Computed values

Q: What does a learned potential, harmonic, at constant volume, on a structure that the potential relaxed and DFT didn't give for KLiZnCl4 (space group I-4, tetragonal)?
A: The harmonic heat capacity at 298 K by a learned potential is 162.4 J/(mol K).

Q: What does PBEsol, quasi-harmonic to first order, at constant pressure give for NaTmPb2 (space group P4/mmm, tetragonal)?
A: The heat capacity at constant pressure at 300 K by PBEsol is 103.6 J/(mol K).

Q: What does a learned potential, quasi-harmonic to first order, at constant pressure, on a structure that the potential relaxed and DFT didn't give for Ca3Au2Zn4Ga5 (space group Immm, orthorhombic)?
A: The heat capacity at constant pressure at 300 K by a learned potential is 350 J/(mol K).

Q: What does a learned potential, quasi-harmonic to first order, at constant pressure, on a structure that the potential relaxed and DFT didn't give for Li2CoO3 (space group Fddd, orthorhombic)?
A: The heat capacity at constant pressure at 300 K by a learned potential is 111.0 J/(mol K).

Task: estimate the PBEsol, harmonic result for CrB-type scandium monosilicide (ScSi).
Answer: ratio of the lowest phonon gap's upper edge to its lower (1 if there is no gap) by PBEsol 1, zero-point energy by PBEsol 47.7 meV per atom and vibrational entropy at 298 K by PBEsol 45.4 J/(mol K)

Q: What does r2SCAN, harmonic, at constant volume give for LiPtH (space group P4/mmm, tetragonal) (element: H)?
A: The harmonic heat capacity at 298 K by r2SCAN is 49.2 J/(mol K).

Task: estimate the DFT-PBEsol result for HgMg2S3 (space group P3m1).
Answer: lowest optical phonon at the zone centre (negative if imaginary) 34.16 cm⁻¹, mean Grüneisen parameter at 300 K 0.293, heat capacity at constant pressure at 300 K 135.00 J/(mol K) and entropy at 298.15 K 191.70 J/(mol K)

Task: estimate the PBEsol, harmonic, at constant volume result for HfAuGa (space group P63mc, hexagonal) (element: Au).
Answer: harmonic heat capacity at 298 K by PBEsol 72.0 J/(mol K)

Task: estimate the r2SCAN, harmonic, at constant volume result for TlRa2PaO6 (space group R-3).
Answer: harmonic heat capacity at 298 K by r2SCAN 219 J/(mol K)

Q: What does PBEsol+DMFT at 600 K give for AcNiO3 (space group Pm-3m, cubic)?
A: The magnetic ions' share of the states at the poorer edge of the gap by DMFT, taken as 0 if there is no gap or a wide band sets it is 0.0 % and the electronic heat capacity coefficient by DMFT is 8.0 mJ/(mol K²).

Q: What does self-consistent phonons (a learned potential corrected by r2SCAN+rVV10, on DFT's structure as the potential relaxed it when warm) give for NaPrCl4 (space group P3, trigonal) (temperature: 300)?
A: The vibrational free energy at 300 K by SCPH in a potential corrected to r2SCAN is -26.4 meV per atom, the vibrational entropy at 300 K by SCPH in a potential corrected to r2SCAN is 207.6 J/(mol K), the temperature from which it is stable by SCPH in a potential corrected to r2SCAN is 0.0 K and the anharmonicity σ, without zero-point motion, at 300 K by SCPH in a potential corrected to r2SCAN is 0.26.

Q: What does r2SCAN, harmonic, at constant volume give for Cs2TlIrBr6 (space group Fm-3m) (element: Cs)?
A: The harmonic heat capacity at 298 K by r2SCAN is 244 J/(mol K).

Experiment gives La2Ni2In (P4/mbm) a Sommerfeld coefficient of 13 mJ/(mol K²) (from 1 to 4 K, from the heat capacity, on single crystals).
Q: What does PBEsol with the coupling to phonons give for La2Ni2In (space group Cmmm, orthorhombic)?
A: The Sommerfeld coefficient γ is 12.63 mJ/(mol K²).

Task: estimate the DFT-PBEsol result for HgBeS2 (space group R3m, rhombohedral).
Answer: lowest optical phonon at the zone centre (negative if imaginary) 57.32 cm⁻¹, mean linear thermal expansion coefficient at 300 K 6.480 10⁻⁶/K, thermal expansion coefficient across the c axis at 300 K 9.830 10⁻⁶/K, thermal expansion coefficient along the c axis at 300 K -0.222 10⁻⁶/K, mean Grüneisen parameter at 300 K 0.703 and heat capacity at constant pressure at 300 K 86.52 J/(mol K)

Task: estimate the PBEsol+DMFT at 600 K result for 2H-barium cobaltite (BaCoO3) (double counting: following, kelvin: 600).
Answer: magnetic ions' share of the states at the poorer edge of the gap by DMFT, taken as 0 if there is no gap or a wide band sets it 0.0 % and electronic heat capacity coefficient by DMFT 50.5 mJ/(mol K²)

Task: estimate the DFT-PBEsol result for L10 PdAu.
Answer: mean linear thermal expansion coefficient at 300 K 11.29 10⁻⁶/K, mean Grüneisen parameter at 300 K 2.488, heat capacity at constant pressure at 300 K 50.48 J/(mol K) and entropy at 298.15 K 80.20 J/(mol K)

Experimentally, GeO2 (tetragonal, P42/mnm) at ambient pressure has a standard entropy of 40 J/(mol K) (298 K).
Q: What does PET-OMAD-S (machine-learned potential) give for argutite (germanium dioxide) (GeO2) (at a pressure of 12 GPa)?
A: The entropy at 298.15 K is 40.74 J/(mol K).

Q: What does PET-OMAD-S (machine-learned potential) give for LiPd2Sn (space group Fm-3m, cubic)?
A: The lowest optical phonon at the zone centre (negative if imaginary) is 117.9 cm⁻¹, the mean linear thermal expansion coefficient at 300 K is 15.64 10⁻⁶/K, the mean Grüneisen parameter at 300 K is 2.166, the heat capacity at constant pressure at 300 K is 95.16 J/(mol K) and the entropy at 298.15 K is 140.96 J/(mol K).

Q: What does DFT-PBEsol give for B3P2N (space group Imm2, orthorhombic)?
A: The mean linear thermal expansion coefficient at 300 K is 3.492 10⁻⁶/K, the mean Grüneisen parameter at 300 K is 0.917, the heat capacity at constant pressure at 300 K is 81.42 J/(mol K) and the entropy at 298.15 K is 50.610 J/(mol K).

Task: estimate the PET-OMAD-S (machine-learned potential) result for HfNbC2 (space group P4/mmm, tetragonal).
Answer: mean linear thermal expansion coefficient at 300 K 6.380 10⁻⁶/K, mean Grüneisen parameter at 300 K 1.807, heat capacity at constant pressure at 300 K 75.72 J/(mol K) and entropy at 298.15 K 75.84 J/(mol K)

Experimentally, NaAg2 (Fd-3m) has a Sommerfeld coefficient of 2.7 mJ/(mol K²) (corrected for about 5 wt% of silver impurity, from the low-temperature heat capacity, on a polycrystal).
Q: What does PBEsol with the coupling to phonons give for NaAg2 (space group Fd-3m, cubic)?
A: The Sommerfeld coefficient γ is 2.31 mJ/(mol K²).

Q: What does PBEsol, harmonic give for Ti2SnAs (space group P-6m2, hexagonal) (element: Sn)?
A: The ratio of the lowest phonon gap's upper edge to its lower (1 if there is no gap) by PBEsol is 1.09, the zero-point energy by PBEsol is 34.3 meV per atom, the vibrational entropy at 298 K by PBEsol is 125.2 J/(mol K), the harmonic heat capacity at 298 K by PBEsol is 92.4 J/(mol K), the mean frequency of Sn's vibrations by PBEsol is 115 cm⁻¹ and the root-mean-square displacement of Sn along one axis at 298 K by PBEsol is 0.083 Å.

Task: estimate the r2SCAN+rVV10, harmonic result for Na3In4Te8 (space group P422, tetragonal) (element: Na, at: M).
Answer: ratio of the lowest phonon gap's upper edge to its lower (1 if there is no gap) by r2SCAN 1, zero-point energy by r2SCAN 17.6 meV per atom, vibrational entropy at 298 K by r2SCAN 728 J/(mol K), lowest phonon at M (negative if imaginary) by r2SCAN 11 cm⁻¹, mean frequency of Na's vibrations by r2SCAN 88 cm⁻¹ and mean force constant of Na by r2SCAN 11 N/m

Q: What does DFT (LDA) give for marcasite-type RuP2 (space group Pnnm)?
A: The lowest optical phonon at the zone centre (negative if imaginary) is 194.0 cm⁻¹, the mean linear thermal expansion coefficient at 300 K is 4.597 10⁻⁶/K, the mean Grüneisen parameter at 300 K is 1.212, the heat capacity at constant pressure at 300 K is 61.83 J/(mol K) and the entropy at 298.15 K is 56.55 J/(mol K).